Compound; Symmetry; Case; experiment; Functional; Remark; Result
Fe2Co2N; P4/mmm, No. 123; -; -; DFT-PBE; -; heat of formation -0.01 eV atom⁻¹
NaLaO2; I41/amd; -; -; DFT-HSE06; -; calculated bandgap 4.55 eV
Li3Ag9Au4Te8; C2, No. 5; -; -; r2SCAN+rVV10; -; "crystal density 8.39 g/cc; decomposition energy ΔEd (compound minus competing phases) 17 meV atom⁻¹"
WRuB; Pnma, No. 62; without spin polarization; -; DFT-r2SCAN; -; "crystal density 13.99 g/cc; E_coh per atom 7.04 eV atom⁻¹; DOS(EF) 0.34 per eV per atom"
half-Heusler HfNiSi; -; -; -; DFT-PBEsol; doubtful; "average high-frequency dielectric constant 19.63; long-wavelength refractive index n∞ averaged over polarisation directions 4.431"
NbSb; Cmcm; -; -; DFT-r2SCAN; -; V/N 23.1 Å^3/atom
K2B2S3O13; R32, No. 155; -; -; DFT-r2SCAN; -; total magnetic moment per atom 0.00 Bohr magnetons per atom
KAs4O6I; P6/mmm, No. 191; -; -; r2SCAN, of the electrons alone, at long wavelengths; -; "birefringence 0.381; refraction index 2.024"
TaNbN; P3m1; -; -; PET-OMat-S (machine-learned potential); -; "Hill shear modulus 86.11 GPa; Young's modulus (Voigt–Reuss–Hill average) 230.2 GPa; elastic constant C11 360.9 GPa; elastic constant C12 136.6 GPa; elastic constant C13 183.0 GPa; elastic constant C33 400.3 GPa"
KNa3HgTe3; Pmm2, No. 25; -; -; DFT-r2SCAN; -; "crystal density 4.20 g/cc; E_coh per atom 2.30 eV atom⁻¹"
La2ScAlO6; R-3, No. 148; -; -; DFT-r2SCAN; doubtful: the cell and its end members may not have kept one structure; E_mix (ref. LaAlO3 and LaScO3, both R-3c) 8.333 meV atom⁻¹
FeS; C2; -; FeS (P-62c): volume = 15.08 Å³/atom (294 K, diffraction); r2SCAN+rVV10; -; V/N 18.3 Å^3/atom
PaPtGa; P-62m; -; -; DFT-r2SCAN; the magnetic order is undecided; "maximum local magnetic moment 0.67 Bohr magnetons; saturation magnetisation μ_0M_s 0.17 T; unsigned degree of spin polarisation at EF 47 %"
PdPtCuBe; P4/nmm, No. 129; -; -; DFT-r2SCAN; -; line resistivity at 8 nm linewidth and 300 K (square cross-section, r2SCAN) 19.6 μΩ-cm
Ca2MgNi3H9; P-3m1, No. 164; -; -; DFT-PBE; doubtful: it includes the strain energy of another functional's geometry; E_mix (ref. CaNiH3 and MgNiH3, both R-3m) 1.472 meV atom⁻¹
SrPt2; Fd-3m; -; density = 13.65 g/cm³ (Cu2Mg type (C15)), a = 7.742 Å (Cu2Mg type (C15), X-ray diffraction); DFT-PBEsol; -; "crystal density 13.62 g/cc; avg. NN distance rNN 2.899 Å; lattice parameter a 7.754 Å; mean distance between the strontium site and the 16 closest atoms 3.250 Å"
sphalerite (ZnS); -; -0.5% [111] uniaxial strain; unstrained ZnS (F-43m): highest zone-centre phonon = 277 cm⁻¹ (Raman scattering at room temperature); DFT-PBEsol; without LO-TO splitting; top zone-centre optical mode 282 cm-1
IrAg; P-6m2, No. 187; -; -; DFT-PBE; -; V/N 15.9 Å^3/atom
TiPdGe; F-43m; at 5 GPa; -; DFT-PBEsol; -; "lattice parameter a 5.824 Å; crystal density 7.630 g/cc; avg. NN distance rNN 2.522 Å; shortest Pd nearest-neighbour distance 2.522 Å; maximum first-shell Pd–neighbour separation r_max 2.522 Å; volume change -3.087 %"
ferroselite (FeSe2); -; -; -; GW (G0W0 from PBE); -; calculated minimum direct band gap 0.942 eV
rock-salt SrS; Fm-3m; +4.5% shear strain between [001] and [110]; unstrained SrS (Fm-3m): band gap = 4.1 eV (298 K); GW (G0W0 from PBE); -; calculated bandgap 3.77 eV
Rb2TlCuF6; Fm-3m, No. 225; -; -; DFT-r2SCAN; -; "maximum local magnetic moment 1.03 Bohr magnetons; saturation magnetisation μ_0M_s 0.00 T; energetic preference for ferromagnetism over the lowest-lying alternative ordering -93 meV per magnetic atom"
SbSBr; Pnma; -; volume = 26.18 Å³/atom (diffraction); r2SCAN+D4; -; V/N 27.2 Å^3/atom
RbAl(CO3)2; R-3m; -; -; r2SCAN+rVV10; -; "crystal density 3.33 g/cc; decomposition energy ΔEd (compound minus competing phases) 24 meV atom⁻¹; E_coh per atom 5.81 eV atom⁻¹"